Simulation summary

Q: What does DFT-r2SCAN give for Mg3In5 (Cm)?
A: The V/N is 24.3 Å³/atom.

Task: estimate the r2SCAN+rVV10 result for Rb2NbI5Br (I4mm, No. 107).
Answer: V/N 39.5 Å³/atom

Q: What does DFT-r2SCAN give for NaCuCdSe2 (P2/c)?
A: The V/N is 24.0 Å³/atom.

Task: estimate the r2SCAN+rVV10 result for CaAuBr4 (P2_1/c, No. 14).
Answer: V/N 29.8 Å³/atom

Q: What does r2SCAN+U give for Na2RaCoV2O8 (P-3, No. 147)?
A: The V/N is 13.6 Å³/atom.

Q: What does rSCAN give for TiMoSi2 (Pmn21)?
A: The V/N is 14.4 Å³/atom.

Q: What does DFT-r2SCAN give for K2AgAl3F12 (R-3m, No. 166)?
A: The V/N is 13.5 Å³/atom.

Task: estimate the DFT-PBEsol result for MgVO3 (Cmcm, No. 63) (-0.8% biaxial strain parallel to (100)).
Answer: V/N 13.7 Å³/atom
Experiment gives unstrained MgVO3 (Cmmm) a volume of 13.88 Å³/atom (diffraction).